Computed values

Q: What does r2SCAN+U give for Ca2HfMoO6 in P21/c?
A: The computed band gap is 1.54 eV.

Q: What does r²SCAN give for Ta2AgF12 in P-1, no. 2 (remark: doubtful: it includes the strain energy of another functional's geometry)?
A: The formation energy is -3.03 eV per atom.

As measured, BaGa2SiS6 (trigonal, R3) has a band gap of 3.75 eV.
Q: What does HSE give for BaGa2SiS6 in P1, no. 1?
A: The computed band gap is 3.90 eV.

Q: What does r2SCAN+rVV10 give for Pd3S (001) (Cmcm) on top of CoSi2 (110) (Fm-3m)?
A: The work of separation is 3.04 J/m² and the shortest distance across is 2.34 Å.

Experimentally, PbS (Fm-3m) has a transverse speed of sound of 1900 m/s (300 K, ultrasonic pulse-echo), a mean speed of sound of 2.128 km/s and a Debye temperature of 229 K (from elastic constants). Experimentally, PbS (NaCl type, Fm-3m) has a longitudinal speed of sound of 3460 m/s.
Q: What does r2SCAN+rVV10 give for lead(II) sulfide in P2_1/m, no. 11?
A: The bulk over shear modulus is 2.42, the longitudinal sound speed is 2.45 km/s, the transverse sound speed is 1.27 km/s, the mean sound speed is 1.42 km/s, the Debye temperature is 137 K and the minimum lattice thermal conductivity is 0.29 W/(m K).

Q: What does a hydrogen-like model (on r2SCAN's band mass) give for Be replacing Al in GaAlSb2 in R3m, no. 160 (remark: a hydrogen-like estimate)?
A: The defect's deepest level, from the nearer band edge is 0.03 eV and the Be's acceptor level above the valence-band top is 0.03 eV.

Q: What does r²SCAN give for the (010) facet of Li3AlGa2O6 in Cm, no. 8 (13.8 Å thick film)?
A: The surface ionization energy is 6.12 eV.

Q: What does r2SCAN+rVV10 give for RbBaUS4 in I4mm, no. 107?
A: The largest spin moment within a sphere is 1.16 μB.

Q: What does r2SCAN+rVV10 with HSE06 band edges give for CrSBr (001) (Pmmn) with a BaTiO3 (11-20) (R3m) overlayer?
A: The valence offset (film less substrate) is -0.07 eV and the conduction offset (film less substrate) is 1.87 eV.

In experiments on ThPb3 (Pm-3m), the density is 12.38 g/cm³ (L12, 298 K, X-ray powder diffraction).
Task: estimate the r²SCAN result for ThPb3 in Pm-3m, no. 221.
Answer: density 12.09 g/cm³, energy above competing phases 0 meV/atom, cohesive energy 3.92 eV/atom and states at Fermi level 0.76 per eV per atom

Task: estimate the r2SCAN+DMFT at 600 K result for LiCr2Mo3O12 in P-1, no. 2.
Answer: magnetic ions' share of the states at the poorer edge of the gap by DMFT, taken as 0 if there is no gap or a wide band sets it 0.00 %

Q: What does r²SCAN give for ScZr2Ru in Imm2?
A: The formation energy is -0.34 eV per atom.

Task: estimate the r²SCAN result for SrZrZn4 in P6/mmm, no. 191.
Answer: quadrupole coupling size (Zr) 3.98 MHz, highest NQR line (Zr) 1.20 MHz, field gradient Vzz (Zn) 6.35 ×10²¹ V/m², field gradient's asymmetry (Zn) 0.00, quadrupole coupling size (Zn) 18.7 MHz and highest NQR line (Zn) 5.62 MHz

Task: estimate the r2SCAN+rVV10 result for Ba2LaMnTe5 in Cmc2_1, no. 36.
Answer: field gradient Vzz (La) -7.02 ×10²¹ V/m², field gradient's asymmetry (La) 0.32, quadrupole coupling size (La) 35.0 MHz, highest NQR line (La) 7.41 MHz, field gradient Vzz (Mn) -2.99 ×10²¹ V/m² and field gradient's asymmetry (Mn) 0.39

Task: estimate the r2SCAN+rVV10 result for ScB12 (100) (Fm-3m) on top of BiOF (001) (P4/nmm).
Answer: shortest distance across 1.60 Å

Q: What does r²SCAN give for Nb3SiC in Cmcm, no. 63?
A: The permittivity at 633 nm (ε1) is 2.0 and the permittivity at 633 nm (ε2) is 24.

Task: estimate the r²SCAN result for Zn4SeSPo2 in I-4, no. 82 (uniaxial strain ∥ [110]: +3%, transverse dimensions constant).
Answer: energy relative to the unstrained cell 6.381 meV/atom and uniaxial stress, positive in tension 2.564 GPa

Task: estimate the optB86b-vdW result for CaO4 in C2/c (on the lattice of BaO4).
Answer: computed band gap 0.00 eV

Q: What does GGA-PBEsol give for ScBiO3 in Cc, no. 9 (under biaxial strain of -3% in the (001) plane)?
A: The lattice constant a is 9.532 Å, the lattice constant b is 5.609 Å, the lattice constant c is 10.13 Å, the density is 7.754 g/cm³, the mean distance to the nearest neighbour is 2.100 Å and the shortest distance from Bi to its first shell of neighbours is 2.202 Å.

Q: What does r²SCAN give for Na2SrZnAs2 in Pmc2_1, no. 26?
A: The nearest neighbours (Zn–As) is 2.58 Å, the nearest neighbours (Na–As) is 2.86 Å and the nearest neighbours (Sr–As) is 3.08 Å.

Q: What does r²SCAN give for Cs3Re2SF10 in I4/mmm?
A: The bulk over shear modulus is 2.98, the longitudinal sound speed is 2.33 km/s, the transverse sound speed is 1.12 km/s, the mean sound speed is 1.26 km/s, the Debye temperature is 135 K and the minimum lattice thermal conductivity is 0.33 W/(m K).

Task: estimate the r²SCAN result for Pd8As in I4/mmm, no. 139.
Answer: reflectance (450 nm) 63 %, reflectance (550 nm) 69 %, reflectance (633 nm) 72 % and reflectance (650 nm) 72 %

Q: What does r2SCAN+rVV10 give for C12H25NO13 in P1?
A: The hole mass (at 8° from [1−10]) is 3.6 m_e, the hole mass (at 2° from [110]) is 14 m_e and the hole mass (normal to the ab plane) is 31 m_e.

In experiments on Bi2O2(TeO3) (Aem2), the density is 7.78 g/cm³ (smirnite, specific gravity).
Q: What does r2SCAN+rVV10 give for smirnite (Bi2O2(TeO3))?
A: The density is 7.97 g/cm³, the energy above competing phases is -14 meV/atom and the cohesive energy is 4.06 eV/atom.